Task: estimate the DFT (r2SCAN) result for CaMg₃In₉ (C2/m, No. 12).
Answer: E_above_hull 72 meV atom⁻¹, E_coh 2.36 eV/atom, density of states at the Fermi level 0.39 per eV per atom, band-structure Sommerfeld coefficient γ_band 12.0 mJ/(mol K²) and density 5.76 g/cm³

Q: What does DFT (r2SCAN) give for Zr₃AsSe₃ (I4₁32, No. 214)?
A: The E_above_hull is 9 meV atom⁻¹, the E_coh is 5.44 eV/atom, the density of states at the Fermi level is 0.16 per eV per atom, the band-structure Sommerfeld coefficient γ_band is 2.59 mJ/(mol K²) and the density is 6.13 g/cm³.

Q: What does DFT (r2SCAN) give for Sr₂Ir₃ZnSi₄ (P4̄m2, No. 115)?
A: The E_above_hull is 122 meV atom⁻¹, the E_coh is 5.20 eV/atom, the density of states at the Fermi level is 0.56 per eV per atom, the band-structure Sommerfeld coefficient γ_band is 13.2 mJ/(mol K²), the density is 8.63 g/cm³ and the formation energy E_f calculated with spin–orbit coupling (SOC) is -0.681 eV/atom.

Task: estimate the DFT (r2SCAN) result for Ca₃Ni₄Ge₂ (C2/m, No. 12).
Answer: E_above_hull 18 meV atom⁻¹, E_coh 4.06 eV/atom, density of states at the Fermi level 0.50 per eV per atom, band-structure Sommerfeld coefficient γ_band 10.53 mJ/(mol K²) and density 5.07 g/cm³

Task: estimate the DFT (r2SCAN) result for PuRhH₅ (Immm, No. 71).
Answer: E_above_hull 0.0 meV atom⁻¹, E_coh 3.35 eV/atom, density of states at the Fermi level 0.31 per eV per atom, band-structure Sommerfeld coefficient γ_band 5.18 mJ/(mol K²), density 9.23 g/cm³ and formation energy E_f calculated with spin–orbit coupling (SOC) -0.426 eV/atom

Task: estimate the DFT (r2SCAN) result for MnFeRh4Ga2 (P4/mmm).
Answer: E_above_hull 0.0 meV atom⁻¹, E_coh 5.06 eV/atom, density of states at the Fermi level 0.12 per eV per atom, band-structure Sommerfeld coefficient γ_band 2.32 mJ/(mol K²) and density 10.16 g/cm³

Task: estimate the r2SCAN+rVV10 result for AgIn5Te8 (F-43m).
Answer: E_above_hull 62 meV atom⁻¹, E_coh 2.94 eV/atom, density of states at the Fermi level 0.04 per eV per atom, band-structure Sommerfeld coefficient γ_band 1.4 mJ/(mol K²), density 6.19 g/cm³ and formation energy E_f calculated with spin–orbit coupling (SOC) -0.336 eV/atom
As measured, AgIn5Te8 (P-42m) has a formation enthalpy of -507.1 kJ/mol (powder, 298 K, solid-state EMF at 420-489 K).

Task: estimate the DFT (r2SCAN) result for SrGa₄Sn₂ (C2/c, No. 15).
Answer: E_above_hull 120 meV atom⁻¹, E_coh 3.03 eV/atom, density of states at the Fermi level 0.23 per eV per atom, band-structure Sommerfeld coefficient γ_band 3.85 mJ/(mol K²), density 6.15 g/cm³ and formation energy E_f calculated with spin–orbit coupling (SOC) -0.221 eV/atom

Task: estimate the DFT (r2SCAN) result for Pt₆AlSn (P4/mmm, No. 123).
Answer: E_above_hull 1 meV atom⁻¹, E_coh 5.68 eV/atom, density of states at the Fermi level 0.48 per eV per atom, band-structure Sommerfeld coefficient γ_band 9.12 mJ/(mol K²), density 17.61 g/cm³ and formation energy E_f calculated with spin–orbit coupling (SOC) -0.532 eV/atom

Q: What does DFT (r2SCAN) give for Mg₂Pd₆Cu (P4₂/mnm, No. 136)?
A: The E_above_hull is 4 meV atom⁻¹, the E_coh is 3.98 eV/atom, the density of states at the Fermi level is 0.21 per eV per atom, the band-structure Sommerfeld coefficient γ_band is 4.41 mJ/(mol K²) and the density is 9.39 g/cm³.

Q: What does DFT (r2SCAN) give for MgHfSn₂ (R3̄m, No. 166)?
A: The E_above_hull is 143 meV atom⁻¹, the E_coh is 3.80 eV/atom, the density of states at the Fermi level is 0.36 per eV per atom, the band-structure Sommerfeld coefficient γ_band is 3.40 mJ/(mol K²), the density is 8.06 g/cm³ and the formation energy E_f calculated with spin–orbit coupling (SOC) is -0.151 eV/atom.

Task: estimate the DFT (r2SCAN) result for La₄GaSiN (Cmcm, No. 63).
Answer: E_above_hull 76 meV atom⁻¹, E_coh 4.85 eV/atom, density of states at the Fermi level 0.49 per eV per atom, band-structure Sommerfeld coefficient γ_band 8.12 mJ/(mol K²) and density 5.67 g/cm³